NbMoAs2 (Imm2), 1 + 1 superlattice by HSE06 → B$_{0}$ 198 GPa
Hf3Zr3GaBi2 (P-62m) by MACE-MPA-0 (machine-learned potential) → B$_{0}$ 104 GPa
Mg2Mn2S3Se (Cm) by SevenNet-0+D3(BJ) (machine-learned potential) → B$_{0}$ 54 GPa
B2 CoTi by PBE+D3 → B$_{0}$ 178 GPa; vs measured: bulk modulus = 154 GPa
potassium magnesium carbonate (K$_{2}$Mg(CO$_{3}$)$_{2}$) (R$\bar{3}$m) by PBE → B$_{0}$ 49 GPa; vs measured: bulk modulus = 57 GPa (single crystal, synchrotron single-crystal XRD in a diamond-anvil cell)
CoAgCu$_{2}$Al$_{6}$ intermetallic (P3m1) by PBEsol → B$_{0}$ 120 GPa
MnBPO4(OH)2 (P3221) by r2SCAN+U → B$_{0}$ 89 GPa
WRh$_{4}$Pt$_{4}$ intermetallic (I4/mmm) by r2SCAN → B$_{0}$ 289 GPa
PSe (P2$_{1}$/c) by r2SCAN+rVV10 → B$_{0}$ 14 GPa
Zn$_{3}$HgS$_{2}$Te$_{2}$ (P3m1) by SG4 → B$_{0}$ 54 GPa
In2PBi (I-42d) by PET-OMAD-S (machine-learned potential) → B$_{0}$ 46 GPa
BaCaCu$_{2}$Ga$_{2}$ intermetallic (P$\bar{3}$m1) by r2SCAN → B$_{0}$ 49 GPa
SrPd$_{8}$P$_{2}$ (strontium palladium phosphide) (C2/m) by r2SCAN → B$_{0}$ 140 GPa
BiHP$_{4}$O$_{12}$ (P$\bar{1}$) by r2SCAN → B$_{0}$ 36 GPa
ordered Ta$_{0.5}$Nb$_{0.5}$Mn (P4/mmm) by PET-OMat-S (machine-learned potential) → B$_{0}$ 220 GPa
BaMg3Sn2 (C2/m) by r2SCAN → B$_{0}$ 38 GPa
HfNb4C4 (I4/m) by r2SCAN → B$_{0}$ 236 GPa
Ca2Rh4AlSi3 (P-4m2) by r2SCAN → B$_{0}$ 138 GPa
ScGa$_{2}$AlS$_{6}$ (scandium gallium aluminum sulfide) (C2/c) by r2SCAN → B$_{0}$ 79 GPa
Al$_{2}$Te$_{5}$ (aluminum telluride) (C2/m) by r2SCAN+rVV10 → B$_{0}$ 20 GPa
Ti$_{6}$PtIn intermetallic (Pm$\bar{3}$) by r2SCAN → B$_{0}$ 129 GPa
TaCoNiAl intermetallic (F$\bar{4}$3m) by PBEsol → B$_{0}$ 218 GPa
ZrHfP$_{2}$S$_{2}$ (Imm2) by r2SCAN → B$_{0}$ 123 GPa
GeVO$_{4}$ (I$\bar{4}$) by r2SCAN+U → B$_{0}$ 19 GPa
MgWMn2B4 (Pmmm) by SevenNet-l3i5 (machine-learned potential) → B$_{0}$ 184 GPa
La$_{4}$YSe$_{5}$ (lanthanum yttrium selenide) (I4/mmm) by r2SCAN+rVV10 → B$_{0}$ 78 GPa
Hf$_{2}$ZrMo intermetallic (P4/mmm) by r2SCAN → B$_{0}$ 116 GPa
AgAl$_{2}$O$_{4}$ (silver aluminum oxide) (P2$_{1}$/m) by r2SCAN → B$_{0}$ 124 GPa
Nb4Ir (I4/m) by HSE06 → B$_{0}$ 224 GPa
MgAg$_{3}$Sn intermetallic (Cmcm) by r2SCAN → B$_{0}$ 78 GPa
Rh$_{5}$LaSbP$_{2}$ (P4/mmm) by r2SCAN → B$_{0}$ 158 GPa
BaNbO$_{3}$ (barium niobium oxide) (P6$_{3}$/mmc) by r2SCAN+rVV10 → B$_{0}$ 161 GPa